Computed values

CaFeO$_4$ (I4$_1$/a, #88) | r2SCAN+rVV10 | E$_{form}$ -1.85 eV per atom
UN$_2$ (Fm$\bar{3}$m, #225) | r2SCAN+rVV10 | E$_{form}$ -1.61 eV per atom
TiCo$_2$Al (Imm2, #44) | PET-OMat-S (machine-learned potential) | E$_{form}$ -0.42 eV per atom [lab value: TiCo2Al (Fm-3m): formation enthalpy = -220 kJ/mol (powder, 298 K, high-temperature direct synthesis calorimetry)]
CaLa$_5$In$_3$ (P$\bar{6}$2m, #189) | r²SCAN | E$_{form}$ -0.52 eV per atom
Rb$_4$Au$_3$Cl (Im$\bar{3}$m, #229) | r²SCAN | E$_{form}$ -0.75 eV per atom
Na$_3$In(PO$_4$)$_2$ (P2$_1$/c, #14) | r²SCAN | E$_{form}$ -2.38 eV per atom
Rb$_2$Mg$_3$ScF$_{12}$ (R$\bar{3}$m, #166) | r²SCAN | E$_{form}$ -3.51 eV per atom
In4AsN2P (Cm) | PBEsol | E$_{form}$ 0.08 eV per atom
CsLaSeTe (R3m, #160) | HSE06 | E$_{form}$ -1.86 eV per atom
Cd$_2$SiO$_4$ (Fddd, #70) | r2SCAN+rVV10 | E$_{form}$ -2.12 eV per atom
AlHfTaO$_6$ (P2$_1$/c, #14) | r²SCAN | E$_{form}$ -3.36 eV per atom
HfMoNiSi$_2$ (I$\bar{4}$m2, #119) | GAM | E$_{form}$ -0.60 eV per atom
CuAlTe2 (P-4m2) | rSCAN (remark: doubtful: it includes the strain energy of another functional's geometry) | E$_{form}$ -0.42 eV per atom
Ag2SbGaTe4 (Aem2) | PBEsol | E$_{form}$ -0.02 eV per atom
α-KrF$_2$ | r²SCAN (remark: doubtful: it includes the strain energy of another functional's geometry) | E$_{form}$ -0.06 eV per atom [lab value: KrF2 (solid): formation enthalpy = 20 kJ/mol, or 0.0691 eV/atom (298 K)]
FeCo$_5$Ga$_2$ (I4/mmm, #139) | r²SCAN | E$_{form}$ -0.13 eV per atom